{"compound": "GaAl2Sb3", "space_group": "C222", "method": "PET-OMAD-S (machine-learned potential)", "lowest optical phonon frequency at Γ (imaginary shown as negative) [cm^-1]": 58.15, "direction-averaged CLTE at 300 K [×10⁻⁶ K⁻¹]": 4.535, "Grüneisen γ(300 K)": 0.505, "isobaric heat capacity at 300 K [J/(mol K)]": 138.90, "entropy at 298.15 K [J/(mol K)]": 208.26}
{"compound": "monoclinic Hf1 O3 Sn1", "space_group": "#11", "method": "DFT (r2SCAN)", "lowest optical phonon frequency at Γ (imaginary shown as negative) [cm^-1]": 76.83, "direction-averaged CLTE at 300 K [×10⁻⁶ K⁻¹]": 8.164, "Grüneisen γ(300 K)": 0.988, "isobaric heat capacity at 300 K [J/(mol K)]": 100.40, "entropy at 298.15 K [J/(mol K)]": 111.75}
{"compound": "monoclinic Al1 As1 B3 P3", "space_group": "#6", "method": "PET-OMAD-S (machine-learned potential)", "lowest optical phonon frequency at Γ (imaginary shown as negative) [cm^-1]": 93.54, "direction-averaged CLTE at 300 K [×10⁻⁶ K⁻¹]": 3.364, "Grüneisen γ(300 K)": 0.606, "isobaric heat capacity at 300 K [J/(mol K)]": 140.72, "entropy at 298.15 K [J/(mol K)]": 119.76}
{"compound": "tetragonal BeSe (beryllium selenide)", "space_group": "#136", "method": "DFT (r2SCAN)", "lowest optical phonon frequency at Γ (imaginary shown as negative) [cm^-1]": 41.59, "isobaric heat capacity at 300 K [J/(mol K)]": 40.28, "entropy at 298.15 K [J/(mol K)]": 44.78}
{"compound": "calcite-type magnesium carbonate (MgCO3)", "system": "at a pressure of 5 GPa", "method": "DFT (r2SCAN)", "lowest optical phonon frequency at Γ (imaginary shown as negative) [cm^-1]": 234.9, "direction-averaged CLTE at 300 K [×10⁻⁶ K⁻¹]": 8.137, "Grüneisen γ(300 K)": 1.254, "isobaric heat capacity at 300 K [J/(mol K)]": 73.20, "entropy at 298.15 K [J/(mol K)]": 58.90, "experimental value": "MgCO3 (R-3c) at ambient pressure: heat capacity 75.52 J/(mol K) (298 K), standard entropy 65.7 J/(mol K) (298 K); MgCO3 (calcite, R-3c) at ambient pressure: linear thermal expansion coefficient 11 10⁻⁶/K; MgCO3 (magnesite, R-3c) at ambient pressure: Grüneisen parameter 1.4 (macroscopic thermodynamic value)"}
{"compound": "tetragonal C5 Si4 Ti1", "space_group": "#82", "method": "DFT-PBEsol", "lowest optical phonon frequency at Γ (imaginary shown as negative) [cm^-1]": 285.0, "one-third of the trace of the high-frequency dielectric tensor": 9.875, "direction-averaged CLTE at 300 K [×10⁻⁶ K⁻¹]": 2.348, "Grüneisen γ(300 K)": 0.647, "isobaric heat capacity at 300 K [J/(mol K)]": 147.9, "entropy at 298.15 K [J/(mol K)]": 102.9}
{"compound": "monoclinic Al1 B1 In1 Sb3", "space_group": "#8", "method": "DFT-PBEsol", "lowest optical phonon frequency at Γ (imaginary shown as negative) [cm^-1]": 40.67, "direction-averaged CLTE at 300 K [×10⁻⁶ K⁻¹]": 4.236, "Grüneisen γ(300 K)": 0.540, "isobaric heat capacity at 300 K [J/(mol K)]": 134.46, "entropy at 298.15 K [J/(mol K)]": 202.68}
{"compound": "hexagonal osmium monoboride (OsB)", "method": "DFT-PBEsol", "lowest optical phonon frequency at Γ (imaginary shown as negative) [cm^-1]": 586.8, "direction-averaged CLTE at 300 K [×10⁻⁶ K⁻¹]": 4.305, "basal-plane linear expansion coefficient α_⊥ at 300 K [×10⁻⁶ K⁻¹]": 4.448, "linear thermal expansivity along c at 300 K [×10⁻⁶ K⁻¹]": 4.017, "Grüneisen γ(300 K)": 1.660, "isobaric heat capacity at 300 K [J/(mol K)]": 36.98}
{"compound": "cubic Ga1 O1 Sc3", "space_group": "#221", "method": "PET-OMAD-S (machine-learned potential)", "lowest optical phonon frequency at Γ (imaginary shown as negative) [cm^-1]": 150.2, "direction-averaged CLTE at 300 K [×10⁻⁶ K⁻¹]": 12.53, "Grüneisen γ(300 K)": 1.759, "isobaric heat capacity at 300 K [J/(mol K)]": 111.15, "entropy at 298.15 K [J/(mol K)]": 131.50}
{"compound": "wolframite-type MgWO4", "space_group": "P2/c", "method": "PET-OMAD-S (machine-learned potential)", "lowest optical phonon frequency at Γ (imaginary shown as negative) [cm^-1]": 96.95, "direction-averaged CLTE at 300 K [×10⁻⁶ K⁻¹]": 7.314, "Grüneisen γ(300 K)": 1.108, "isobaric heat capacity at 300 K [J/(mol K)]": 110.28, "entropy at 298.15 K [J/(mol K)]": 103.68, "experimental value": "linear thermal expansion coefficient 8.26 10⁻⁶/K (along b, 303 to 873 K, high-temperature powder XRD), heat capacity 26.14 cal/(mol K) (298 K), standard entropy 101.17 J/(mol K) (monoclinic, 298.15 K)"}
{"compound": "cubic Bi1 Pt1 S1", "space_group": "#198", "method": "DFT-PBEsol", "lowest optical phonon frequency at Γ (imaginary shown as negative) [cm^-1]": 51.65, "direction-averaged CLTE at 300 K [×10⁻⁶ K⁻¹]": 8.109, "Grüneisen γ(300 K)": 1.423, "isobaric heat capacity at 300 K [J/(mol K)]": 72.93, "entropy at 298.15 K [J/(mol K)]": 117.54}
{"compound": "Ba5SSe4", "space_group": "Immm", "method": "PET-OMAD-S (machine-learned potential)", "lowest optical phonon frequency at Γ (imaginary shown as negative) [cm^-1]": 45.95, "direction-averaged CLTE at 300 K [×10⁻⁶ K⁻¹]": 14.64, "Grüneisen γ(300 K)": 1.470, "isobaric heat capacity at 300 K [J/(mol K)]": 249.1, "entropy at 298.15 K [J/(mol K)]": 458.3}